- ordered AlAs0.25P0.75 [#215]: GFN1-xTB (tight binding) mean atomic volume 21.4 Å³ per atom
- B3 beryllium selenide, under 5 GPa: PBEsol shear modulus (VRH average) 57.44 GPa, VRH Young's modulus 144.4 GPa, c11 152.2 GPa, c12 72.34 GPa, c44 73.29 GPa
- cubic mercury difluoride, under 3 GPa: PBE+SOC CBM effective mass 0.28 mₑ
- FeOsIr4 [P4/mmm]: r2SCAN, from the Fermi surface ⟨ω_p⟩ 5.71 eV
- AgAuMn [#62], transition: Curie: PBE linear response, Monte Carlo T_C from linear-response J_ij 527 K
- wurtzite boron monophosphide, under 16 GPa: PET-OMAD-S (machine-learned potential) mean atomic volume 10.6 Å³ per atom; vs lab value: BP (F-43m) at ambient pressure: volume = 11.68 Å³/atom (diffraction)
- In2S2Se2Zn [#5]: r²SCAN minimum directional electron effective mass 0.16 mₑ, maximum directional electron effective mass 0.22 mₑ, electron density-of-states effective mass 0.18 mₑ, interband spacing to the next-higher band at the electron band edge 1.41 eV, smallest splitting between the lowest and next conduction bands near the conduction band minimum 1.32 eV, m_h* along the lightest direction 0.21 mₑ
- ScInN2 [P-4m2], -1% biaxial strain in the (001) plane: rSCAN hole eff. mass (directional harmonic avg.) 1.077 mₑ, strain energy per atom 1.264 meV/atom, avg. in-plane stress (+ = tension) -1.359 GPa
- CaF5Ga [#15]: the Bethe-Salpeter equation (on r2SCAN's bands) E_b^BSE (lowest singlet exciton) 1.802 eV, energy of the first bright exciton relative to the lowest singlet exciton 356 meV, total oscillator strength of the first bright excitonic transition 0.98 per nm³, lowest bright exciton oscillator strength for optimally polarised light 3.0 per nm³, singlet–triplet energy gap ΔE_ST 193.9 meV
- Ti3N3IF2 [Pmmm]: r2SCAN, from the optical spectrum Drude plasma frequency 4.35 eV
- CaI3Tl [#63]: HSE06 calculated E_g^dir 4.23 eV
- AsLi2PZn2 [#115], superlattice with 1/1 periodicity: PBEsol mean atomic volume 16.1 Å³ per atom
- AuBaBi [#194]: r²SCAN theoretical density 9.10 g/cc, E_hull (compound itself excluded from the hull) -95 meV/atom, cohesive energy per atom 3.51 eV/atom, total density of states (TDOS) at E_F 0.04 per eV per atom
- ordered Zr0.75Ti0.25N [#221]: PBEsol theoretical density 6.952 g/cc, mean nearest-neighbour distance 2.242 angstrom, a-axis length 4.485 angstrom, average distance from the Zr site to its 6 nearest neighbors 2.242 angstrom
- zircon-type samarium chromate(V): PBE (remark: 4f levels left out) calculated E_g 0.00 eV
- RuTa2Tc [#225]: r²SCAN theoretical density 14.75 g/cc, cohesive energy per atom 7.59 eV/atom, total density of states (TDOS) at E_F 0.68 per eV per atom